Computed values

tetragonal Na₂PtH₄ (I4/mmm, no. 139), biaxially strained by -1% in the (001) plane
functional: GGA-PBEsol
shear modulus (Hill average): 13.64 GPa
Young's modulus (Hill average): 34.98 GPa
elastic constant C11: 54.09 GPa
elastic constant C12: 11.86 GPa
elastic constant C13: 14.60 GPa

trigonal Lu₂Ge₂O₅ (P3̄m1, no. 164), 4 GPa
functional: GGA-PBEsol
volume: 13.4 Å³/atom

monoclinic Na₅Fe₃O₈ (P2/m, no. 10)
functional: r2SCAN+U
formation energy: -1.62 eV/atom

gamma′-vanadium(V) oxide
functional: r²SCAN
remark: without LO-TO splitting
highest zone-center phonon frequency: 1076 cm-1
experiment: V2O5 (Pmmn): highest zone-centre phonon = 992 cm⁻¹ (Raman spectroscopy)

HgZn2 (Cmmm)
functional: r²SCAN
theoretical band gap: 0.00 eV

fluorite-type lutetium dihydride (Fm3̄m, no. 225)
functional: GGA-PBEsol
lowest optical phonon at the zone centre (negative if imaginary): 996.9 cm⁻¹
electron-phonon coupling constant λ: 0.271
electrons' mean free path at 300 K: 11.77 nm

monoclinic NaLiNi₂F₆ (Pc, no. 7)
functional: HSE
theoretical least direct gap: 6.26 eV

trigonal Li₅Ga (P3̄m1, no. 164)
functional: GGA-PBE
density: 1.71 g/cm³
cohesive energy: 1.93 eV/atom
states at Fermi level: 0.43 per eV per atom

orthorhombic diruthenium phosphide (Pnma, no. 62)
functional: GGA-PBE
volume: 13.3 Å³/atom
experiment: volume = 13.09 Å³/atom (diffraction)

benitoite-type barium zirconium silicate
functional: HSE
theoretical least direct gap: 6.64 eV

Rb3NaMnCl6 (R-3m)
functional: r2SCAN+U+rVV10
formation energy: -2.01 eV/atom

AcPd2Pb (Pmma)
functional: r2SCAN+rVV10
net magnetic moment: 0.00 μB/atom

rhombohedral GaBP₂(112̄0) surface (R3m, no. 160), film thickness 7.0 Å
functional: optB88-vdW
theoretical band gap: 0.85 eV

Cs3TlCl6 (F-43m)
functional: r²SCAN
density: 3.63 g/cm³
cohesive energy: 2.94 eV/atom

tetragonal Sr₂BeGe₂O₇ (P4̄2₁m, no. 113)
functional: r²SCAN
volume: 13.4 Å³/atom

tetragonal Cs₂MgSiO₄ (I4̄, no. 82)
functional: r²SCAN
net magnetic moment: 0.00 μB/atom

orthorhombic KWSbO₆ (Ima2, no. 46)
functional: r²SCAN
theoretical band gap: 3.43 eV

zinc blende indium phosphide, biaxially strained by -0.75% in the (001) plane
functional: Vashishta (force field)
energy relative to the unstrained cell: 0.856 meV/atom
mean in-plane stress, positive in tension: -0.728 GPa

hexagonal ordered Hf₀.₅Zr₀.₅N (P6̄m2, no. 187)
functional: GGA-PBEsol
phonon-limited resistivity at 300 K: 14.9 μΩ cm

B2 RuAl (Pm-3m)
functional: r²SCAN
phonon-limited resistivity at 300 K: 6.9 μΩ cm
experiment: resistivity = 14.3 μΩ cm (polycrystal, 300 K, van der Pauw)

tetragonal LiLuMo₂O₈ (I4̄, no. 82)
functional: r²SCAN
volume: 11.8 Å³/atom

monoclinic Ga₃BO₆ (Cm, no. 8)
functional: r²SCAN
density-of-states mass of the electrons: 0.40 mₑ
electron mass in the lightest direction: 0.39 mₑ
electron mass in the heaviest direction: 0.42 mₑ
electrons' distance to the next band at their edge: 2.63 eV
density-of-states mass of the holes: 9.93 mₑ
hole mass in the lightest direction: 3.25 mₑ

La4O4TeSe (P4/mmm)
functional: r²SCAN
formation energy: -3.34 eV/atom

trigonal Zr₃Ti₃B₂S₄ (P3m1, no. 156)
functional: r²SCAN
formation energy: -1.44 eV/atom